Computed values

According to revTPSS, wurtzite magnesium telluride has a theoretical least direct gap of 2.74 eV. When it is measured, the band gap is 3.49 eV (β, wurtzite, direct).
According to r²SCAN + SOC, the La-Ag-Pb compound LaAgPb (P6<sub>3</sub>mc, hexagonal) (remark: The undoped crystal's own electrons and holes change the coefficient by 10 μV/K or more up to 10²⁰ per cm³ at 300 K, up to 10²⁰ at 600 K and up to 10²⁰ at 900 K, and the second set's often at heavier doping and lower temperature too. Those values, of which some even have their sign reversed, hang on the overlap, and on giving electrons and holes the same relaxation time. r2SCAN can close a real gap) has a undoped Seebeck coefficient (300 K) of -39 μV/K, a undoped Seebeck coefficient (600 K) of -44 μV/K and a undoped Seebeck coefficient (900 K) of -36 μV/K.
According to r2SCAN, the La-Pt-Ga compound LaPtGa (P6<sub>3</sub>/mmc, hexagonal) has a daylight through a 10 nm film of 50 %, a width of hyperbolic range of 0.00 eV and a mean interband ε2 from 800 to 2500 nm of 35.
At the r²SCAN shifted to the HSE06 gap level, SrPu2H8 (C2/m) shows a refractive index at long wavelengths of 2.38, an electronic permittivity of 5.65, a refractive index at 589 nm of 2.55, a birefringence at long wavelengths of 0.119, a birefringence at 589 nm of 0.190 and an onset of direct absorption at 1 per μm of 2.78 eV.
According to HSE06, the Mg-Pb-Bi compound MgPbBi<sub>2</sub> (P4/mmm, tetragonal) (remark: doubtful: it includes the strain energy of another functional's geometry) has a formation energy of 0.0 eV/atom.
According to PBEsol, the (131) surface of Hf6N5 (C2/m) has a work function of 2.7 eV.
At the r2SCAN level, O (P42/mnm) shows a magnetic moment of 1.0 μB/atom.
According to HSE06 with independent particles, tellurium dioxide (Pbcn, orthorhombic) (wavelength: 193) has an absorption coefficient at 193 nm on HSE06's bands of 69.87 per μm, an electronic permittivity by independent particles on HSE06's bands of 3.86 and a Abbe number on HSE06's bands of 26.9. Measurements on TeO2 (alpha, tetragonal paratellurite, P41212) find an electronic permittivity of 5.38 (single crystal, along c, 300 K, FT-IR reflectance).
According to r2SCAN, MoCr (Pm-3m) has a states at the Fermi level per eV per atom of its element (Mo 4d) of 0.44 and a states at the Fermi level per eV per atom of its element (Cr 3d) of 0.46.
According to a learned potential, non-crystalline Ga<sub>6</sub>Ge<sub>29</sub>Te<sub>65</sub> has a density of 5.300 g/cm³, a number density of 29.504 atoms/nm³ and a mean coordination of 2.845.
According to optB88-vdW, Ba<sub>2</sub>SeH<sub>2</sub> (P-3m1, trigonal) has a theoretical smallest direct gap of 2.774 eV.
At the PET-OMat-S (machine-learned potential) level, InAl<sub>3</sub>B<sub>2</sub>As<sub>6</sub> (P3m1, trigonal) shows a bulk modulus of 72 GPa.
At the r²SCAN+rVV10 level, amorphous Ti49Ta23Ge20Nb8 oxide (remark: a learned potential made the glass; this method failed its lab check; its conductivities tend to be low) shows a Allen-Feldman thermal conductivity (600 K) of 0.994 W/(m K).
At the a dielectric-dependent hybrid + SOC level, a NaTa<sub>0.25</sub>Nb<sub>0.75</sub>O<sub>3</sub>/SrTiO<sub>3</sub> heterostructure on NdGaO<sub>3</sub>(001) (remark: this method failed a lab check: barrier for electrons) shows an electron barrier from the first layer into the second of 0.255 eV.
At the r2SCAN level, Ac2IrHg (R-3m) shows an interband ε2 (3 eV) of 9.1 and an interband ε2 (5 eV) of 4.1.
According to r²SCAN + SOC, conduction-band electrons in Ba-Pb compound Ba<sub>2</sub>Pb (Pnma, orthorhombic) (remark: The undoped crystal's own electrons and holes change the coefficient by 10 μV/K or more up to 10¹⁸ per cm³ at 300 K, up to 10¹⁹ at 600 K and up to 10²⁰ at 900 K, and the second set's often at heavier doping and lower temperature too. Those values hang on the gap, and on giving electrons and holes the same relaxation time. r2SCAN usually makes a gap too narrow) has a highest power factor over relaxation time (300 K) of 4.4 ×10¹⁰ W/(m K² s), a highest power factor over relaxation time (600 K) of 12 ×10¹⁰ W/(m K² s) and a highest power factor over relaxation time (900 K) of 20 ×10¹⁰ W/(m K² s).